We ran r²SCAN on Mo3Al4B2 [C2/m] and found that its net magnetic moment μ is 0.00 μB per atom. We ran r²SCAN on NiPd7Pt4 [P-3m1] and found that its G is 62.8 GPa, its E-modulus is 171 GPa, its Poisson's ratio is 0.36, its ρ_calc is 14.8 g/cm^3, its modulus of hydrostatic compression is 209 GPa and its universal anisotropy index A^U is 1.0. When FeLaO6RuSr [Pc] is calculated with r²SCAN, the formation energy from the elements is -2.42 eV per atom. When Ir2Nb3Ru [Cmmm] is calculated with r²SCAN, the N(E_F) including spin-orbit coupling is 0.87 per eV per atom and the E_coh (SOC) is 6.77 eV per atom. In the lab, Li2In2GeSe6 (Cc) shows a band gap of 2.3 eV. We ran PBE+D3 on Li2In2GeSe6 [Cc] and found that its calculated bandgap is 1.20 eV. When the (001) surface of Zr5TiZn4 [P4/mmm] (ending in Zn over Zr, Zn, Zr, Zn, Zr and Zn) is calculated with r²SCAN, the WF is 4.27 eV. We ran r²SCAN on BaPd2S4Sn [I-42m] and found that its electric field gradient (EFG) V_zz at barium nuclei is -4.54 ×10²¹ V/m², its EFG asymmetry (Ba) is 0.00, its magnitude of C_Q(Ba) is 25.9 MHz, its highest zero-field quadrupole resonance frequency of the Ba nuclei is 13.0 MHz, its electric field gradient (EFG) V_zz at tin nuclei is -3.73 ×10²¹ V/m² and its EFG asymmetry (Sn) is 0.00. We ran r2SCAN-L on Ga substituting for Sb in A15 V3Sb [Pm-3n] (1 in 8) and found that its density of states within about 0.4 eV of the Fermi energy is 0.991 states/eV per atom. When Cu2EuF8Pb [I422] is calculated with r²SCAN, the closest Cu–F contact distance is 1.94 Å, the closest Eu–F contact distance is 2.40 Å and the closest Pb–F contact distance is 2.53 Å. As measured, Nb2O5 (phase not stated) has a surface ionisation energy of 7.79 eV. We ran r²SCAN on M-Nb2O5(1 1 0) (terminated by 4 O, with 3 O beneath, from the bulk band edges) and found that its surface IP is 6.45 eV. We ran r2SCAN+rVV10 on rhombohedral KHoS2(0001) on top of rhombohedral InSe(0001) and found that its W_sep is 0.242 J m⁻², its closest atomic contact across the interface is 3.51 Å and its interface dipole is -2.01 eV. When ordered CdTe0.5S0.5(0 0 1) [I-42d] (terminated by half a layer of Cd, with TeS beneath) is calculated with r2SCAN+rVV10, the γ_surf is 0.54 J m⁻². When AuIrLaSn2 [P21/m] is calculated with r²SCAN, the real relative permittivity (n² − k²) at 633 nm is -1.4 and the imaginary part of the relative permittivity at 633 nm is 13. When ScTaO4 [I41/amd] is calculated with PBEsol, the cell volume per atom is 13.0 Å³ per atom. When Al3LaNi2 [Cmcm] is calculated with r²SCAN, the formation energy from the elements is -0.65 eV per atom. When ZrTiBi [Cmcm] is calculated with r²SCAN, the reflectance at 450 nm is 47 %, the reflectance at 550 nm is 50 %, the reflectance at 633 nm is 51 % and the reflectance at 650 nm is 52 %. We ran HSE06 on Cu-site Zn in Cu2MgSe4Sn [Pmn21] (on 1 of 8 sublattice sites) and found that its calculated energy separation between the highest filled and lowest empty states is 0.000 eV. When As-site Sb (8-fold site) in As3Ca6O2 [Fmmm] (on 1 of 9 sublattice sites) is calculated with HISS, the density of states within about 0.4 eV of the Fermi energy is 0.458 states/eV per atom. When Nb3GaN [Cmcm] (+1.6% biaxial strain in the (001) plane) is calculated with HSE06, the cell volume per atom is 14.6 Å³ per atom. When cubic SrSe(100) on top of loellingite FeAs2(101) is calculated with r2SCAN+rVV10, the W_sep is 0.689 J m⁻², the closest atomic contact across the interface is 2.95 Å and the interface dipole is -1.18 eV. We ran r2SCAN+D3(BJ) on SiTe2 [Ibam] (-0.75% biaxial strain in the (001) plane) and found that its lowest optical phonon frequency at Γ (imaginary shown as negative) is 46.57 cm^-1. We ran r²SCAN on C2SnZr4 [Cmcm] and found that its calculated band gap including spin-orbit coupling is 0.00 eV. When BaFe(SeO4)2 [P-1] (at 600 K) is calculated with r2SCAN+U, the cubic anharmonic force as a percentage of the harmonic force at classical thermal displacements is 23, the four-phonon percentage of the total scattering rate of heat-carrying phonons is 17 and the off-diagonal contribution to lattice thermal conductivity in percent is 36. When As6GaIn6Sb [R3m] is calculated with r²SCAN, the cell volume per atom is 28.6 Å³ per atom. We ran r2SCAN+rVV10 on Cl4CuIn [I-4] and found that its hole effective mass m_h* in the (001) plane is 13 m0 and its hole effective mass along the c axis is 40 m0. When CoC4N2H4Cl2(0 1 0) [Cmmm] (terminated by 2 H, with Cl beneath, from the bulk band edges) is calculated with r2SCAN+rVV10, the surface IP is 5.60 eV. We ran r²SCAN on Cu2SiTe3 [Cc] and found that its bulk elastic modulus is 58 GPa. We ran r2SCAN+DMFT at 600 K with a fixed double counting on Cr4LiMg2ScSi4 [Pm] and found that its magnetic-ion contribution to the states at the poorer edge of the DMFT gap (0 if there is no gap or a wide band sets it) is 0.00 %. When BiAlSe2 [I4/mcm] is calculated with r²SCAN, the formation energy from the elements is -0.42 eV per atom. When Ba2Bi4Sb [I4/mmm] is calculated with r2SCAN+rVV10, the magnitude of C_Q(Bi) is 749 MHz, the highest zero-field quadrupole resonance frequency of the Bi nuclei is 117 MHz, the electric field gradient (EFG) V_zz at antimony nuclei is 32.6 ×10²¹ V/m², the EFG asymmetry (Sb) is 0.00, the magnitude of C_Q(Sb) is 428 MHz and the highest zero-field quadrupole resonance frequency of the Sb nuclei is 128 MHz. When AlCa2Rh3 [R-3m] is calculated with r²SCAN, the ε_2 at 0.5 eV excluding the intraband (Drude) term is 58, the ε_2 at 0.75 eV excluding the intraband (Drude) term is 49, the ε_2 at 1 eV excluding the intraband (Drude) term is 42, the ε_2 at 1.25 eV excluding the intraband (Drude) term is 34, the ε_2 at 1.5 eV excluding the intraband (Drude) term is 23 and the ε_2 at 2 eV excluding the intraband (Drude) term is 20. Measurements on BiO3Rh (Pnma) find a band gap of 1.3 eV (powder, diffuse reflectance). When BiO3Rh [C2/m] is calculated with r²SCAN, the calculated bandgap is 0.47 eV.